Calculated properties

monoclinic GaBeTlBr4 (P2_1/m) | r²SCAN+rVV10 shifted to the HSE06 gap | index of refraction along b at a wavelength of 589 nm: 2.16 | n(589 nm) nearly ⊥ bc: 2.20 | n (λ = 589 nm, E at 10° to c): 2.25
hexagonal AgBa2LiAs2 (P-6m2) | DFT-PBEsol | K_0: 46 GPa
orthorhombic AlNiCa (Pbcm), (010) slab, t_film = 15.0 Å | DFT (LDA) | E_vac − E_F: 3.0 eV
epsilon-FeSi-type NiSi | DFT (r2SCAN) | Drude plasma frequency: 2.9 eV | ⟨v_F²⟩^(1/2): 0.36 ×10⁶ m/s | total density of states at E_F (spin up + spin down): 0.27 per eV per atom | λ: 0.24 | transport e-ph coupling strength (λ_tr): 0.26 | phonon energy ħω where cumulative λ_tr(ω) reaches λ_tr/2: 18 meV [measured: NiSi (Pnma): plasma energy = 3.8 eV (Drude fit to optical constants)]
monoclinic NbSrF7 (P2_1/m) | r²SCAN shifted to the HSE06 gap | index of refraction along b at a wavelength of 589 nm: 1.60 | 589 nm refractive index along an indicatrix axis inclined at 4° to a: 1.60 | refractive index n for 589 nm light polarised almost normal to the a–b plane: 1.62
monoclinic Ti2O3 (C2/m) | r²SCAN+U shifted to the HSE06 gap | refractive index n for 589 nm light polarised almost normal to the a–b plane: 2.40 | refractive index n at 13° from [010] (λ = 589 nm): 2.49 | 589 nm refractive index along an indicatrix axis inclined at 14° to a: 2.52
NaCl-type ThSe | r²SCAN+rVV10 | bare plasma frequency ω_pl: 5.44 eV | root-mean-square Fermi velocity: 6.59 ×10⁵ m/s | ρλ: 11.4 ×10⁻¹⁶ Ω m²
rhombohedral Pt2IrRhLa6 (R3) | DFT (r2SCAN) | colour parameter L*: 73 | CIELAB a*: 3 | CIE b*: 5 | chroma in the CIE L*a*b* colour space: 6
orthorhombic RhPdNiS4 (Imma) | DFT (r2SCAN) | stiffness coefficient c44: 34.1 GPa | stiffness coefficient c55: 35.5 GPa | stiffness coefficient c66: 27.6 GPa
Ca3YPt8 (R3m) | DFT (r2SCAN) | mean atoms-in-molecules (AIM) charge on Ca: 1.41 e | mean atoms-in-molecules (AIM) charge on Y: 1.82 e | mean atoms-in-molecules (AIM) charge on Pt: -0.75 e
Rb2Ca2(SO4)3 (P213) | DFT (r2SCAN) | ρ_calc: 3.00 g/cm^3
trigonal NiMn2Sb6 (P-31m) | DFT (r2SCAN) | Mn 3d partial density of states at the Fermi level per eV per Mn atom: 0.40 | Ni 3d partial density of states at the Fermi level per eV per Ni atom: 0.45 | Sb 5s partial density of states at the Fermi level per eV per Sb atom: 0.039 | Sb 5p partial density of states at the Fermi level per eV per Sb atom: 0.36
cubic GaAgY2 (Fm-3m) | DFT (r2SCAN) | shear modulus G: 35.9 GPa | modulus of elasticity: 92.6 GPa | Poisson's ratio σ: 0.29 | ρ_calc: 6.29 g/cm^3 | bulk modulus under hydrostatic loading: 72.6 GPa | universal anisotropy index (5G_V/G_R + K_V/K_R − 6): 0.07
tetragonal Ru2NbMg (P4/mmm) | DFT (r2SCAN) | cell volume per atom: 15 A^3/atom
PdPt3Zn (P21/m) | DFT (r2SCAN) | V_zz(Pd): 2.15 ×10²¹ V/m² | magnitude of C_Q(Pd): 34.3 MHz | position of the highest-frequency peak in the palladium NQR spectrum: 10.1 MHz | V_zz(Zn): -2.63 ×10²¹ V/m² | electric field gradient asymmetry η at the zinc nucleus: 0.31
trigonal CdLiCsO2 (P3m1) | hybrid DFT (HSE06) | calculated energy band gap: 2.5 eV